Calculated properties

Within r2SCAN+rVV10, NaBaLaCl6 [P-31c] is found to have an E_f of -2.7 eV per atom.
the zirconium platinum antimonide Zr₃Pt₄Sb₄ [I4̄2m] was studied in r2SCAN, where its E_f equals -1.0 eV per atom.
Within r2SCAN, FeGa intermetallic [P4/mmm] is found to have an E_f of 0.0 eV per atom.
Within r2SCAN, La₂NiSn₂ intermetallic [C2/m] is found to have an E_f of -0.7 eV per atom.
Within LDA, UAsS [I4/mmm] (remark: doubtful: it includes the strain energy of another functional's geometry) is found to have an E_f of -1.1 eV per atom.
MnPdZn [Pnma] was studied in r2SCAN, where its E_f equals -0.4 eV per atom.
the lithium iridium hydride Li₄IrH₅ [I4/m] was studied in r2SCAN, where its E_f equals -0.4 eV per atom.
the cesium lithium mercury chloride Cs₃LiHg₂Cl₉ [P3̄m1] was studied in r2SCAN+rVV10, where its E_f equals -1.6 eV per atom.
AlIn₄AsSb₄ [R3m] was studied in PBEsol, where its E_f equals -0.1 eV per atom.
Within r2SCAN, the lithium europium nitride Li₄EuN₂ [I4₁/amd] is found to have an E_f of -0.6 eV per atom.
Within r2SCAN+U+rVV10, the thallium calcium cobalt chloride TlCaCo₂Cl₈ [P1̄] is found to have an E_f of -1.3 eV per atom.
Within r2SCAN, the scandium molybdenum oxide Sc₂Mo₃O₁₂ [Pbcn] is found to have an E_f of -2.7 eV per atom.
the cesium rubidium strontium bromide Cs₂RbSr₂Br₇ [I4/mmm] was studied in r2SCAN+rVV10, where its E_f equals -2.2 eV per atom.
the sodium cadmium aluminum telluride NaCd₂AlTe₄ [I4̄2m] was studied in PBEsol, where its E_f equals -0.5 eV per atom.
the bismuth neptunium oxide Bi₆NpO₁₂ [R3̄] was studied in r2SCAN, where its E_f equals -1.7 eV per atom.
La6ZnIn2 [P-62m] was studied in r2SCAN, where its E_f equals -0.4 eV per atom.
Within LDA, ScRhGa intermetallic [P6̄m2] is found to have an E_f of -0.8 eV per atom.
Mn₄Fe₂PbSn intermetallic [P4̄m2] was studied in OFR2 (remark: not the ground state; doubtful: it includes the strain energy of another functional's geometry), where its E_f equals 0.3 eV per atom.
Within HSE06, the niobium manganese telluride NbMn₂Te₆ [C2/m] (remark: doubtful: it includes the strain energy of another functional's geometry) is found to have an E_f of -0.3 eV per atom.
Within r2SCAN+rVV10, GdCeSbI₂ [P3m1] is found to have an E_f of -1.5 eV per atom.
RuAl₇ intermetallic [Fmmm] was studied in HSE06 (remark: doubtful: it includes the strain energy of another functional's geometry), where its E_f equals -0.3 eV per atom.
the scandium silicide Sc₅Si₃ [P6₃/mcm] was studied in AM05, where its E_f equals -0.8 eV per atom. Experiment gives it a formation enthalpy of -719.1 kJ/mol (solute-solvent drop calorimetry at 1473 K).
Within r2SCAN, Li₂PdPb₂ intermetallic [Fddd] is found to have an E_f of -0.4 eV per atom.
Within r2SCAN+rVV10, HgH₂F₃ [P2₁/m] is found to have an E_f of -1.5 eV per atom.